DFT results

titanium nitride (TiN) / SCAN / modulus of elasticity in shear (isotropic) 204 GPa / effective isotropic Young modulus Y 499 GPa / isotropic Poisson's ratio 0.224 / C11 634 GPa / C12 136 GPa / C13 136 GPa; vs experiment: shear modulus 173 GPa (Brillouin scattering), Young's modulus 440 GPa, Poisson's ratio 0.22, C11 625 GPa (cubic), C12 171 GPa (cubic)
zinc-blende InSb (F-43m) / r2SCAN+rVV10 / modulus of elasticity in shear (isotropic) 22.5 GPa / effective isotropic Young modulus Y 57.9 GPa / isotropic Poisson's ratio 0.289 / C11 65.4 GPa / C12 35.9 GPa / C13 35.9 GPa; vs experiment: shear modulus 22.1 GPa (isotropic average of measured elastic constants), Young's modulus 61.9 GPa (zincblende, isotropic polycrystal average), Poisson's ratio 0.298 (isotropic average of measured elastic constants), C11 66.99 GPa (zincblende, single crystal, 300 K), C12 36.7 GPa (zincblende, 298 K)
sursassite (Mn₂Al₃Si₃O₁₁(OH)₃) / HSE06 / modulus of elasticity in shear (isotropic) 81.6 GPa / effective isotropic Young modulus Y 205 GPa / isotropic Poisson's ratio 0.254 / C11 220 GPa / C12 90.1 GPa / C13 82.8 GPa
zinc-blende boron phosphide (F4̄3m, No. 216) / revPBE+D3 / modulus of elasticity in shear (isotropic) 173 GPa / effective isotropic Young modulus Y 390 GPa / isotropic Poisson's ratio 0.128 / C11 358 GPa / C12 83.2 GPa / C13 83.2 GPa; vs experiment: shear modulus 136 GPa, Young's modulus 324 GPa, Poisson's ratio 0.19, C11 315 GPa (293 K), C12 100 GPa (zincblende, 298 K, Brillouin scattering)
SrGeO3 (Pm-3m) / optB88-vdW / modulus of elasticity in shear (isotropic) 123 GPa / effective isotropic Young modulus Y 296 GPa / isotropic Poisson's ratio 0.206 / C11 295 GPa / C12 104 GPa / C13 104 GPa
beta-FeB (Pnma) / revPBE+D3 / modulus of elasticity in shear (isotropic) 155 GPa / effective isotropic Young modulus Y 399 GPa / isotropic Poisson's ratio 0.286 / C11 403 GPa / C12 273 GPa / C13 200 GPa; vs experiment: Young's modulus 343 GPa (298 K), Poisson's ratio 0.15
Os (P63/mmc) / r²SCAN / modulus of elasticity in shear (isotropic) 281 GPa / effective isotropic Young modulus Y 693 GPa / isotropic Poisson's ratio 0.233 / C11 789 GPa / C12 242 GPa / C13 236 GPa; vs experiment: shear modulus 275.2 GPa (single crystal, Hill average of measured single-crystal constants), Young's modulus 620 GPa (hexagonal, 298 K), Poisson's ratio 0.25 (hexagonal, 293 K), C11 749.5 GPa (single crystal, 300 K), C12 229.9 GPa (single crystal, 300 K), C13 217.8 GPa (single crystal, 300 K)
eta-TiNi₃ / HSEsol / modulus of elasticity in shear (isotropic) 116 GPa / effective isotropic Young modulus Y 299 GPa / isotropic Poisson's ratio 0.286 / C11 402 GPa / C12 155 GPa / C13 138 GPa